At the r2SCAN+rVV10 level, a BaAg5(11-21)/Ba4Sb2O(001) junction (remark: this method failed a lab check: work of separation) shows an ideal work of separation of 0.894 J m-2. According to HSE06+SOC, a Ga0.4375Al0.5625N/Al0.875In0.125N heterostructure grown on Al0.5Ga0.5N(10−10) has a conduction band lineup (Al0.875In0.125N measured from Ga0.4375Al0.5625N) of -0.099 eV, a theoretical bandgap of Ga0.4375Al0.5625N of 4.458 eV and a theoretical bandgap of Al0.875In0.125N of 4.422 eV. At the DFT (r2SCAN) level, La2Ni5Cu12 (R-3m) shows a bulk elastic modulus of 129 GPa. According to hybrid DFT (HSE06), BaMgIn3 (I-4m2) (-1.5% uniaxial strain along [100]) has a DOS near EF (about ±0.2 eV) of 0.256 states/eV per atom. At the r2SCAN+rVV10 level, monoclinic SrAl2SnS6 (strontium aluminum tin sulfide) (C2/c) shows an elastic stiffness constant C46 of 9.3 GPa. At the DFT (PBEsol) level, Ruddlesden-Popper strontium orthotitanate (I4/mmm) (shear strain of +2.4% between the [110] and [001] directions) shows a minimum optical phonon frequency ω_min at the Γ point (imaginary modes negative) of 112.8 cm⁻¹, a mean clamped-ion dielectric constant of 5.030 and a direction-averaged n(0) of 2.243. In the lab, unstrained Sr2TiO4 (I4/mmm) shows an electronic permittivity of 4.5 (powder, infrared reflectivity fit). At the DFT (r2SCAN) level, Ba2RhIr3Sb4 (P-4m2) shows a Vzz at the Ba nucleus of 2.26 ×10²¹ V/m², an EFG asymmetry (Ba) of 0.65, a magnitude of CQ(Ba) of 12.9 MHz, a maximum barium nuclear quadrupole resonance (NQR) frequency of 6.89 MHz and an EFG asymmetry (Rh) of 0.00. According to DFT (r2SCAN), Mn3Al (I4/mmm) has a heat of formation of -0.19 eV per atom. At the PET-OMat-S (machine-learned potential) level, BeIn2SnAs2P2 (C2) (at 2 GPa) shows a minimum optical phonon frequency ω_min at the Γ point (imaginary modes negative) of 66.08 cm⁻¹. According to DFT (r2SCAN), monoclinic ErAgW2O8 (erbium silver tungsten oxide) (C2/m) (for T = 600 K) has a phonon frequency below which 50% of the heat is carried of 60 cm⁻¹ and a phonon frequency below which 90% of the heat is carried of 668 cm⁻¹. At the r2SCAN+rVV10 level, non-crystalline Hf13.7Al11.3Zr10.2O64.8 (remark: a learned potential made the glass) shows a 300 K min. thermal conductivity (Cahill-Pohl) of 1.0 W/m·K, a Cahill–Pohl κ_min in the high-temperature limit of 1.2 W/m·K, a longitudinal sound speed cL of 5.41 km s⁻¹ and a transverse sound speed cT of 2.85 km s⁻¹. According to AM05, Sr2SbBr (P4/mmm) (remark: without LO-TO splitting) has a highest-frequency Γ mode without LO–TO splitting of 146 cm⁻¹. According to hybrid DFT (HSE06), ZrNi6Si4 (P-6m2) has a theoretical band gap Eg of 0.00 eV. At the r2SCAN+rVV10 shifted to the HSE06 gap level, hexagonal cesium auride oxide (P6_3/mmc) shows a theoretical offset of the absorption onset above the band gap of 0.12 eV, a photon energy hν at the 10 per micron onset of direct absorption of 2.79 eV, an α_dir(589 nm) of 0.00 per μm and an ideal solar cell efficiency for a 0.5 μm thick absorber with direct absorption only of 11.3 %. At the DFT (r2SCAN) level, BaAg2SnS4 (I222) shows a hole Fröhlich mass of 0.48 m_e and a Frohlich mass (electron) of 0.32 m_e. At the DFT (r2SCAN) level, tetragonal Sc2Mn5AlB2 (scandium manganese aluminum boride) (P4/mbm) shows a ρλ figure of merit along the worst transport axis of 30.3 ×10⁻¹⁶ Ω m² and a spin polarization of the current of 57 %. According to DFT (r2SCAN), Zr4VZn3 (P4/mmm) has an elastic stiffness constant C11 of 148 GPa, an elastic stiffness constant C12 of 97.7 GPa, an elastic stiffness constant C13 of 91.3 GPa, an elastic stiffness constant C33 of 150 GPa, an elastic stiffness constant C44 of 73.6 GPa and an elastic stiffness constant C66 of 68.0 GPa. According to r2SCAN+U, cubic Sr2CoMoO6 (strontium cobalt molybdenum oxide) (Fm-3m) has a largest spin magnetic moment in an atom-centered sphere of 2.61 Bohr magnetons. According to HSE06+SOC, n-type carriers in orthorhombic InGaN2 (indium gallium nitride) (Pmc2_1) has a Seebeck coefficient at 900 K and a carrier concentration of 1e+18 cm⁻³ of -388 μV K⁻¹, a Seebeck coefficient at 900 K and a carrier concentration of 1e+19 cm⁻³ of -201 μV K⁻¹ and a Seebeck coefficient at 900 K and a carrier concentration of 1e+20 cm⁻³ of -70 μV K⁻¹. At the r2SCAN+rVV10 level, a (001)-oriented orthorhombic Ba2GeS4 surface (Pnma) shows a valence band maximum below the vacuum level of 4.74 eV. At the r2SCAN+SOC level, Na2ZrGeS5 (Cmc21) shows an energy separation of the spin-split valence bands of 0.00 meV and a CB spin splitting of 0.00 meV. At the r2SCAN+rVV10 level, tetragonal Bi15Po2O16Cl15 (P4mm) shows a rigidity modulus of 31 GPa and an E-modulus of 77 GPa. According to r2SCAN with HSE06 band edges, a F_S center in orthorhombic Mg3HgS4 (magnesium mercury sulfide) (Pmn2_1) (Wyckoff position 2a (0, 0.18, 0.63)) has a N_unpaired (q = +1) of 0.00, a N_unpaired (q = 0) of 1 and a N_unpaired (q = -1) of 0.00. At the DFT (r2SCAN) level, trigonal intermetallic Hf2CoCu3Al2 (P3m1) shows a bulk elastic modulus of 144 GPa. According to r2SCAN+rVV10 and r2SCAN, triclinic In2SnSe5 (indium tin selenide) (P1) has a position of the strongest infrared absorption band of 232 cm⁻¹, an intensity of the strongest IR band of 161 km/mol, an IR intensity summed over all modes of 1312 km/mol and a maximum polar-mode LO frequency ωLO of 266 cm⁻¹. At the DFT (r2SCAN) level, tetragonal intermetallic NbNi3Pt4 (I4/mmm) shows a ρλ figure of merit along the worst transport axis of 23.1 ×10⁻¹⁶ Ω m². According to PBEsol+DMFT, triclinic MgCoCl3I (P1) has a largest long-lived d-shell local moment in the paramagnetic state of 2.855 Bohr magnetons and a max. instantaneous d moment of 2.881 Bohr magnetons. According to DFT (r2SCAN), rhombohedral CaMg2Pd2As2 (calcium magnesium palladium arsenide) (R-3m) has a volume-normalised absorption cross-section of a small spherical particle in water over 400–700 nm of 17 μm²/μm³ and a volume-normalised absorption cross-section of a small spherical particle in water over 700–1350 nm of 6.6 μm²/μm³. At the DFT (r2SCAN) level, triclinic Ba7Nb3O15 (barium niobium oxide) (P1) shows a valence-band effective DOS at 300 K of 6.2e+20 cm^-3, a separation of the two highest valence bands in the VBM spin channel of 0.00 eV and a splitting between the highest spin-up and highest spin-down valence states of 0.01 eV. At the r2SCAN+rVV10 level, monoclinic Cu2SnI4 (copper tin iodide) (C2/m) shows a theoretical spin-orbit-corrected direct band-gap energy of 1.93 eV. At the PBEsol+U+D3(BJ)-ATM level, LuScCu2O2Se2 (P4mm) (remark: doubtful) shows a hole effective mass (harmonic mean over directions) of 0.442 m_e. According to DFT (r2SCAN), orthorhombic intermetallic SmFe2Al (Pmma) has a bulk elastic modulus of 86 GPa.